Compound & Space group & System & Method & Remark & Result & measured \\
\hline
HoMoB$_4$ & Pbam, orthorhombic & - & r²SCAN & - & rms displacement of B along the a axis at 298 K 0.059 Å; u$_{rms}$(B) along b at 298 K 0.058 Å; r.m.s. amplitude of thermal vibration of B along the c-axis at T = 298 K 0.063 Å & - \\
Cu$_3$PtO$_6$ & R3, rhombohedral & at 300 K & r²SCAN & - & frequency below which phonons contribute 50% of κ$_L$ in 100 nm grains 88 cm-1; frequency below which phonons contribute 90% of κ$_L$ in 100 nm grains 208 cm-1 & - \\
Tl3LaPu2Te6 & C2/m & - & r2SCAN+rVV10 & - & closest Pu–Te contact distance 3.15 Å; closest La–Te contact distance 3.21 Å; closest Tl–Te contact distance 3.42 Å & - \\
VO2F & Pcca & - & r2SCAN+rVV10 & - & density 3.01 g/cm^3; E$_{hull}$ (compound itself excluded from the hull) 24 meV/atom; cohesive energy of the solid 5.53 eV atom⁻¹ & - \\
NiRuTaO$_6$ & Cmmm, orthorhombic & - & r2SCAN+U & - & atomic volume 10.9 A^3/atom & - \\
Al–Ta–Ti–O glass (13.1 at.% Al, 12.1 at.% Ta, 8.4 at.% Ti and 66.5 at.% O) & - & - & r2SCAN+rVV10 & a learned potential made the glass & density 5.43 g/cm^3 & - \\
LiCoCl3 & P21/m & - & r2SCAN+U+rVV10 & - & hull distance 62 meV/atom; density 2.56 g/cm^3 & - \\
NdMn$_6$Sn$_6$ & Immm, orthorhombic & - & r²SCAN & - & mean net atomic charge of Nd from Bader analysis 1.35 e; mean net atomic charge of Mn from Bader analysis 0.30 e; mean net atomic charge of Sn from Bader analysis -0.53 e & - \\
BaSrAg$_2$S$_2$Se & Cm, monoclinic & - & GGA-PBEsol & - & longitudinal acoustic velocity (polycrystalline average) 3.808 km/s; polycrystalline shear wave velocity 2.014 km/s; Debye temperature from elastic constants 226.9 K & - \\
YGe$_2$ & Cmcm, orthorhombic & - & r²SCAN & - & interband contribution to ε$_2$ at 3 eV 11; interband contribution to ε$_2$ at 5 eV 11 & - \\
BiAl2Te4 & P4/nnc & - & r2SCAN+rVV10 & - & mean vibrational wavenumber of the Bi sublattice 69 cm-1; mean vibrational wavenumber of the Al sublattice 275 cm-1; mean vibrational wavenumber of the Te sublattice 99 cm-1 & - \\
BaLaSn & I4/mmm & - & r²SCAN & - & L* 71; a* 0.00; b* coordinate in CIELAB colour space -2; metric chroma C*$_{ab}$ 2 & - \\
In$_2$WO$_6$ & P321, trigonal & neutral O vacancy, O-rich & r2SCANh & - & formation energy E$_f$ 4.36 eV & - \\
Ag$_2$SnTe$_2$S & Cmc2$_1$, orthorhombic & - & r2SCAN+rVV10 & - & mean phonon frequency 118 cm-1; equivalent Debye temperature for the first phonon frequency moment 227 K; largest phonon band gap 30 cm-1; vibrational energy at 0 K 22.0 meV/atom; mass-specific isochoric heat capacity at 298 K 0.232 kJ/(kg K) & - \\
Sr$_2$Pd$_3$AlSi$_4$ & P$\bar{4}$m2, tetragonal & - & r²SCAN & - & C$_{11}$ 166 GPa; C$_{12}$ 49.8 GPa; C$_{13}$ 77.5 GPa; C$_{33}$ 150 GPa; C$_{44}$ 56.0 GPa; C$_{66}$ 31.8 GPa & - \\
Mg$_4$Pt$_2$GaGe(11$\bar{2}$0) surface & P$\bar{6}$m2, hexagonal & 10.9 Å film & r²SCAN & - & E$_{vac}$ − E$_F$ 4.26 eV & - \\
RbLaSe$_2$ & R$\bar{3}$m, rhombohedral & at 300 K & r2SCAN+rVV10 & - & κ$_L$ 3.1 W m⁻¹ K⁻¹; κ$_{lat}$ without phonon-isotope scattering 3.2 W m⁻¹ K⁻¹; lattice thermal conductivity at a crystallite size of 100 nm 2.4 W m⁻¹ K⁻¹; lattice thermal diffusivity (D$_{lat}$) 2.6 mm²/s; isochoric heat capacity Cv 1.20 MJ/(m³ K); heat-capacity-weighted mean anharmonic linewidth relative to frequency (%) 1.3 & - \\
ordered Cd$_{0.5}$Zn$_{0.5}$S & P$\bar{4}$m2, tetragonal & substitutional Li impurity at the Zn site & DD-RSH-CAM & further charges may be stable & transition level ε(1+/1-) measured from the VBM 0.52 eV; transition level ε(1+/1-) measured down from the CBM 2.63 eV & - \\
apatite-type Ba$_{10}$(PO$_4$)$_6$S & - & - & r²SCAN & - & modulus of elasticity in shear 30.0 GPa; modulus of elasticity 78.2 GPa; Poisson's ratio σ 0.30; density 4.68 g/cm^3; bulk modulus 65.6 GPa; universal anisotropy index A^U 0.06 & - \\
Zn2Sn2SbAs3 & C2 & (001) surface, ending in half a plane of Sb over Zn, from the bulk band edges & HSE & - & E$_{vac}$ − E$_{VBM}$ 4.52 eV & - \\
Bi$_2$SO$_6$ & C2/c, monoclinic & substitutional H impurity at the O site (site 1 of 3), 2.78% H & ωB97X & - & total spin magnetic moment of the cell 1 μ_B; largest local spin magnetic moment μ$_{spin}$ 0.440 μ_B & - \\
platinum diphosphide & Pnnm, orthorhombic & at 300 K & r²SCAN & - & wavenumber below which vibrational modes carry 50% of the heat current 87 cm-1; wavenumber below which vibrational modes carry 90% of the heat current 145 cm-1 & - \\
Ti10Si7 & P-31m & - & r²SCAN & - & bulk modulus B 147 GPa & - \\
Ca$_3$P$_4$ & Fdd2, orthorhombic & at 600 K & r²SCAN & - & κ$_L$ ∥ a (within one 100 nm grain) 1.5 W m⁻¹ K⁻¹; phonon thermal conductivity in the b direction inside one 100 nm grain 1.5 W m⁻¹ K⁻¹; intragrain lattice thermal conductivity along c for a grain size of 100 nm 1.5 W m⁻¹ K⁻¹ & - \\
La$_2$ScSbO$_7$ & Imma, orthorhombic & free holes & HSE06 + SOC & - & Seebeck coefficient α for a doping density of 1e+18/cm³ at 900 K 750 μV/K; Seebeck coefficient α for a doping density of 1e+19/cm³ at 900 K 552 μV/K; Seebeck coefficient α for a doping density of 1e+20/cm³ at 900 K 356 μV/K; Seebeck coefficient α for a doping density of 1e+21/cm³ at 900 K 172 μV/K & - \\
zinc hexafluorostannate & Fm$\bar{3}$m, cubic & - & r²SCAN & - & atomic volume 15.7 A^3/atom & ZnSnF6 (R-3): volume 13.55 Å³/atom (diffraction) \\
Ca$_2$AuIn & P4/mmm, tetragonal & - & r²SCAN & - & unsigned quadrupole coupling constant (QCC) of In 178 MHz; frequency of the uppermost In NQR line 29.7 MHz & - \\
Ag$_6$BiPO$_8$ & R3, rhombohedral & - & r²SCAN & - & atomic volume 14.7 A^3/atom & - \\
3C-silicon carbide & F$\bar{4}$3m, cubic & diffusion of interstitial Br, 1- charge state & HSE & The final single points moved r2SCAN's barrier by -0.14 eV, so it depends on the k-points, or on which electronic state a run finds & three-dimensional migration energy 1.19 eV & - \\
Pd$_2$Ag$_2$Zn & I4/mmm, tetragonal & - & r²SCAN & - & reflectance at a wavelength of 450 nm 53 %; reflectance at a wavelength of 550 nm 61 %; reflectance at a wavelength of 633 nm 60 %; reflectance at a wavelength of 650 nm 61 % & - \\
CaMg$_2$CdO$_4$ & Cmmm, orthorhombic & - & r2SCAN+D3(BJ)-ATM & - & calculated minimum direct energy gap 3.667 eV & - \\
Y$_3$Rh & Pnma, orthorhombic & - & r²SCAN & - & net magnetic moment μ 0.14 μB per atom & - \\